First-principles data

| Crystal | Space group | System | Theory | Remark | Volume [Å3/atom] | measured |
|---|---|---|---|---|---|---|
| InCuNi2 | Pmmm, No. 47 | - | r2SCAN meta-GGA | - | 13.0 | - |
| Li5C16F3 | P321, No. 150 | - | r2SCAN meta-GGA | - | 8.9 | - |
| strontium aluminum niobate | Fm-3m, No. 225 | - | r2SCAN meta-GGA | - | 11.8 | - |
| AgTaPt2 | Pmm2 | - | r2SCAN meta-GGA | - | 16.1 | - |
| HfMnRhFe | F-43m | - | OFR2 | - | 14.2 | - |
| magnesium thioaluminate | Pnma, No. 62 | - | r2SCAN meta-GGA | - | 19.2 | volume 19.10 Å³/atom (diffraction) |
| K2Ti4O9 | C2/m | +1.2% uniaxial strain along [010] | HSE06 hybrid DFT | - | 13.4 | - |
| ZnHgAc2 | Fm-3m, No. 225 | - | r2SCAN meta-GGA | - | 31.4 | - |
| TlAg2Cu2Na7As4 | Cm, No. 8 | - | r²SCAN+rVV10 | - | 21.7 | - |
| Mg2NiO3 | P-3m1 | - | rigid-ion Morse (force field) | - | 9.4 | - |
| potassium lead chloride | P2_1/c, No. 14 | - | r²SCAN+D3 | it relaxed far from the starting structure | 27.1 | volume 27.44 Å³/atom (diffraction) |
| Ga2SiS | I-42d, No. 122 | +2% uniaxial strain parallel to [100] | DFT (PBEsol) | - | 21.5 | - |